Calculated properties

Calculations on trigonal Mg$_3$Sb$_2$ in P$\bar{3}$m1 with PBEsol yield a lowest optical-branch frequency at the BZ center (negative for an imaginary mode) of 74.62 1/cm, an α$_V$/3 (300 K) of 17.17 ppm/K, a CTE perpendicular to c at 300 K of 16.47 ppm/K, a CTE ∥ c at 300 K of 18.58 ppm/K, a mean Gruneisen parameter ⟨γ⟩ (300 K) of 1.533 and a C$_p$ at 300 K of 121.20 J/(mol K). In the lab, it shows a linear thermal expansion coefficient of 22.3 10⁻⁶/K (polycrystal, 300 to 773 K, dilatometry), a linear thermal expansion coefficient of 18.8 10⁻⁶/K (trigonal, CaAl2Si2-type, in the basal plane, 299 to 770 K, multi-temperature synchrotron powder XRD), a linear thermal expansion coefficient of 24.2 10⁻⁶/K (trigonal, CaAl2Si2-type, along c, 299 to 770 K, multi-temperature synchrotron powder XRD) and a heat capacity of 124.6 J/(mol K) (298 K).

With PBEsol, we obtain for Cd2MgS3 in Imm2 a lowest optical-branch frequency at the BZ center (negative for an imaginary mode) of 54.27 1/cm, an α$_V$/3 (300 K) of 3.732 ppm/K, a mean Gruneisen parameter ⟨γ⟩ (300 K) of 0.430, a C$_p$ at 300 K of 136.56 J/(mol K) and a S_298.15 of 197.16 J/(mol K).

With PBEsol, we obtain for HfNi2Si2 in I4/mmm a lowest optical-branch frequency at the BZ center (negative for an imaginary mode) of 139.2 1/cm, an α$_V$/3 (300 K) of 8.788 ppm/K, a mean Gruneisen parameter ⟨γ⟩ (300 K) of 1.813, a C$_p$ at 300 K of 111.70 J/(mol K) and a S_298.15 of 132.75 J/(mol K).

With PET-OMAD-S (machine-learned potential), we obtain for MoP in P-6m2 a lowest optical-branch frequency at the BZ center (negative for an imaginary mode) of 394.6 1/cm, an α$_V$/3 (300 K) of 6.389 ppm/K, a CTE perpendicular to c at 300 K of 8.634 ppm/K, a CTE ∥ c at 300 K of 1.900 ppm/K, a mean Gruneisen parameter ⟨γ⟩ (300 K) of 1.621 and a C$_p$ at 300 K of 42.66 J/(mol K).

With PBEsol, we obtain for Li2ZnGe in F-43m a lowest optical-branch frequency at the BZ center (negative for an imaginary mode) of 169.9 1/cm, an α$_V$/3 (300 K) of 23.97 ppm/K, a mean Gruneisen parameter ⟨γ⟩ (300 K) of 1.508, a C$_p$ at 300 K of 91.56 J/(mol K) and a S_298.15 of 110.04 J/(mol K).

With PBEsol, we obtain for ε-TiH2 in I4/mmm (at 6 GPa) a lowest optical-branch frequency at the BZ center (negative for an imaginary mode) of 1203 1/cm, an α$_V$/3 (300 K) of 4.543 ppm/K, a mean Gruneisen parameter ⟨γ⟩ (300 K) of 1.063, a C$_p$ at 300 K of 26.763 J/(mol K) and a S_298.15 of 25.932 J/(mol K). In experiments on TiH2 (Fm-3m) at ambient pressure, the linear thermal expansion coefficient is 12.53 10⁻⁶/K (powder, 303 to 673 K, in-situ EXAFS). In experiments on TiH2 (I4/mmm) at ambient pressure, the heat capacity is 30.12 J/(mol K) (295 K, quoted literature value) and the standard entropy is 29.7 J/(mol K) (298.15 K).

With PET-OMAD-S (machine-learned potential), we obtain for tetragonal In$_2$GaPSb$_2$ in I$\bar{4}$m2 a lowest optical-branch frequency at the BZ center (negative for an imaginary mode) of 44.88 1/cm, an α$_V$/3 (300 K) of 6.051 ppm/K, a mean Gruneisen parameter ⟨γ⟩ (300 K) of 0.679, a C$_p$ at 300 K of 142.26 J/(mol K) and a S_298.15 of 233.28 J/(mol K).

With PBEsol, we obtain for hcp Sc (at 2 GPa) a lowest optical-branch frequency at the BZ center (negative for an imaginary mode) of 138.9 1/cm, an α$_V$/3 (300 K) of 7.502 ppm/K, a mean Gruneisen parameter ⟨γ⟩ (300 K) of 0.800, a C$_p$ at 300 K of 24.94 J/(mol K) and a S_298.15 of 33.32 J/(mol K). As measured, Sc (P63/mmc) at ambient pressure has a linear thermal expansion coefficient of 10 10⁻⁶/K. As measured, Sc (hcp, P63/mmc) at ambient pressure has a Grüneisen parameter of 1.17 (lattice part, thermal expansion and heat capacity) and a heat capacity of 25.6 J/(mol K). As measured, Sc (α, P63/mmc) at ambient pressure has a standard entropy of 8.28 cal/(mol K) (298 K).